Calculated properties

compound & symmetry & theory & remark & result & expt. \\
\hline
ordered HgSnAs$_{0.5}$Sb$_{1.5}$ & C2 & PET-OMAD-S (machine-learned potential) & - & shear modulus (Hill average) 18.42 GPa; Young's modulus (Hill average) 48.57 GPa; Poisson's ratio (Hill average) 0.319; longitudinal speed of sound in a polycrystal 3.171 km/s; transverse speed of sound in a polycrystal 1.636 km/s; elastic Debye temperature 170.8 K & - \\
PtTiSi & P$\bar{6}$2m & SevenNet-l3i5 (machine-learned potential) & - & shear modulus (Hill average) 64.75 GPa; Young's modulus (Hill average) 173.8 GPa; elastic constant C11 257.9 GPa; elastic constant C12 140.8 GPa; elastic constant C13 147.0 GPa; elastic constant C33 259.7 GPa & - \\
ordered Zn$_2$Sn$_{0.25}$Ge$_{0.75}$O$_4$ & Cm & MACE-MPA-0 (machine-learned potential) & - & shear modulus (Hill average) 50.24 GPa; Young's modulus (Hill average) 135.3 GPa; highest zone-centre vibration of the computed cell 704.7 cm⁻¹; energy of mixing from Zn2GeO4 and Zn2SnO4 in the Imma structure 2.344 meV/atom; Poisson's ratio (Hill average) 0.347; longitudinal speed of sound in a polycrystal 6.053 km/s & - \\
Mg4AuAl & I422 & EAM (force field) & doubtful: it relaxed to a cell whose proportions differ from the given one's by over 8% & shear modulus (Hill average) 12.40 GPa; Young's modulus (Hill average) 34.82 GPa; elastic constant C11 65.00 GPa; elastic constant C12 60.15 GPa; elastic constant C13 48.90 GPa; elastic constant C33 102.5 GPa & - \\
Li2PbSe3 & Imm2 & SevenNet-0 (machine-learned potential) & doubtful: it relaxed to a cell whose proportions differ from the given one's by over 8% & shear modulus (Hill average) 6.02 GPa; Young's modulus (Hill average) 16.88 GPa; Poisson's ratio (Hill average) 0.403; longitudinal speed of sound in a polycrystal 2.773 km/s; transverse speed of sound in a polycrystal 1.117 km/s; elastic Debye temperature 126.7 K & - \\
HfTaNi6 & P-6m2 & PET-OMat-S (machine-learned potential) & - & shear modulus (Hill average) 87.51 GPa; Young's modulus (Hill average) 229.9 GPa; elastic constant C11 338.4 GPa; elastic constant C12 145.6 GPa; elastic constant C13 134.4 GPa; elastic constant C33 345.9 GPa & - \\
Al$_5$NiPtRu$_3$ & P4mm & SevenNet-l3i5 (machine-learned potential) & - & shear modulus (Hill average) 46.37 GPa; Young's modulus (Hill average) 128.2 GPa; elastic constant C11 272.6 GPa; elastic constant C12 145.5 GPa; elastic constant C13 141.6 GPa; elastic constant C33 240.9 GPa & - \\
Sn$_2$PbCaO$_6$ & P4/mmm & SevenNet-l3i5 (machine-learned potential) & - & shear modulus (Hill average) 77.81 GPa; Young's modulus (Hill average) 198.1 GPa; elastic constant C11 271.5 GPa; elastic constant C12 83.55 GPa; elastic constant C13 80.93 GPa; elastic constant C33 274.7 GPa & - \\
NaB$_2$NbO$_6$ & R$\bar{3}$ & PBEsol & - & shear modulus (Hill average) 38.10 GPa; Young's modulus (Hill average) 93.59 GPa; elastic constant C11 198.7 GPa; elastic constant C12 17.21 GPa; elastic constant C13 20.94 GPa & - \\
CaGeIn$_4$Se$_8$ & R3m & SevenNet-0 (machine-learned potential) & - & shear modulus (Hill average) 4.86 GPa; Young's modulus (Hill average) 14.03 GPa; elastic constant C11 61.48 GPa; elastic constant C12 40.00 GPa; elastic constant C13 32.78 GPa; elastic constant C33 41.38 GPa & - \\
Ca2Co3Au & R-3m & MACE-MPA-0 (machine-learned potential) & - & shear modulus (Hill average) 37.26 GPa; Young's modulus (Hill average) 96.74 GPa; elastic constant C11 136.3 GPa; elastic constant C12 65.52 GPa; elastic constant C13 47.25 GPa; elastic constant C33 128.8 GPa & - \\
HfTi4ZrN6 & P4/mmm & PET-OMAD-S (machine-learned potential) & - & shear modulus (Hill average) 149.8 GPa; Young's modulus (Hill average) 374.4 GPa; elastic constant C11 455.2 GPa; elastic constant C12 211.0 GPa; elastic constant C13 99.83 GPa; elastic constant C33 512.6 GPa & - \\
CrRh2Ni9 & P4/mmm & LDA & doubtful & shear modulus (Hill average) 113.0 GPa; Young's modulus (Hill average) 297.1 GPa; elastic constant C11 362.8 GPa; elastic constant C12 223.2 GPa; elastic constant C13 217.8 GPa; elastic constant C33 356.1 GPa & - \\
Cd2Zn3S2Se3 & Imm2 & Stillinger-Weber (force field) & - & shear modulus (Hill average) 29.60 GPa; Young's modulus (Hill average) 77.34 GPa; Poisson's ratio (Hill average) 0.306; longitudinal speed of sound in a polycrystal 4.551 km/s; transverse speed of sound in a polycrystal 2.404 km/s; elastic Debye temperature 279.7 K & - \\
MgZn$_6$S$_6$Se & R3m & PET-OMat-S (machine-learned potential) & - & shear modulus (Hill average) 29.49 GPa; Young's modulus (Hill average) 76.83 GPa; elastic constant C11 113.6 GPa; elastic constant C12 44.41 GPa; elastic constant C13 36.43 GPa; elastic constant C33 122.5 GPa & - \\
NiAuYGe$_2$ & I$\bar{4}$m2 & PET-OMat-S (machine-learned potential) & - & shear modulus (Hill average) 31.41 GPa; Young's modulus (Hill average) 85.63 GPa; elastic constant C11 138.1 GPa; elastic constant C12 64.93 GPa; elastic constant C13 98.40 GPa; elastic constant C33 160.9 GPa & - \\
Sr$_2$Ba$_2$AsSbBr$_2$ & P2/m & PET-MAD-S 1.6 (machine-learned potential) & - & shear modulus (Hill average) 15.97 GPa; Young's modulus (Hill average) 39.54 GPa; highest zone-centre vibration of the computed cell 148.7 cm⁻¹; energy of mixing from Sr4AsSbBr2 and Ba4AsSbBr2 in the P2/m structure 20.64 meV/atom; Poisson's ratio (Hill average) 0.238; longitudinal speed of sound in a polycrystal 3.258 km/s & - \\
Cu4Ga2N & I41/amd & PET-MAD-S 1.6 (machine-learned potential) & doubtful: it relaxed to a cell whose proportions differ from the given one's by over 8% & shear modulus (Hill average) 32.91 GPa; Young's modulus (Hill average) 90.51 GPa; elastic constant C11 207.7 GPa; elastic constant C12 101.3 GPa; elastic constant C13 96.89 GPa; elastic constant C33 125.5 GPa & - \\
Ga$_4$In$_3$PAs$_6$ & Cm & PBEsol & - & shear modulus (Hill average) 35.24 GPa; Young's modulus (Hill average) 89.24 GPa; Poisson's ratio (Hill average) 0.266; Vickers hardness (empirical estimate) 5.321 GPa; longitudinal speed of sound in a polycrystal 4.551 km/s; transverse speed of sound in a polycrystal 2.569 km/s & - \\
Ag$_2$BaS$_2$ & P$\bar{3}$m1 & r2SCAN & - & shear modulus (Hill average) 19.58 GPa; Young's modulus (Hill average) 52.60 GPa; elastic constant C11 89.60 GPa; elastic constant C12 36.51 GPa; elastic constant C13 38.72 GPa & - \\
Al$_2$Ga$_2$NSb$_3$ & C2 & PBEsol & - & shear modulus (Hill average) 34.28 GPa; Young's modulus (Hill average) 88.44 GPa; Poisson's ratio (Hill average) 0.290; longitudinal speed of sound in a polycrystal 4.724 km/s; transverse speed of sound in a polycrystal 2.569 km/s; elastic Debye temperature 300.5 K & - \\
VSi$_2$ & I4/mmm & MACE-MPA-0 (machine-learned potential) & - & shear modulus (Hill average) 117.1 GPa; Young's modulus (Hill average) 292.2 GPa; energy relative to the P6422 structure 58.75 meV/atom; Poisson's ratio (Hill average) 0.248 & VSi2 (P6222): shear modulus 147.9 GPa (single crystal, Hill average of measured single-crystal elastic constants), Young's modulus 342.6 GPa (single crystal, Hill average of measured single-crystal elastic constants), Poisson's ratio 0.158 (single crystal, Hill average of measured single-crystal elastic constants) \\
Pt$_2$YBa & P4/mmm & PET-MAD-S 1.6 (machine-learned potential) & - & shear modulus (Hill average) 25.89 GPa; Young's modulus (Hill average) 68.87 GPa; elastic constant C11 105.2 GPa; elastic constant C12 48.87 GPa; elastic constant C13 43.18 GPa; elastic constant C33 127.2 GPa & - \\
Lu2Si2O7 & C2/m & r2SCAN & - & shear modulus (Hill average) 67.84 GPa; Young's modulus (Hill average) 178.1 GPa; highest zone-centre vibration of the computed cell 1114 cm⁻¹; Poisson's ratio (Hill average) 0.313; longitudinal speed of sound in a polycrystal 6.335 km/s; transverse speed of sound in a polycrystal 3.308 km/s & Young's modulus 198 GPa (beta (type C), ceramic, 300 K, nanoindentation) \\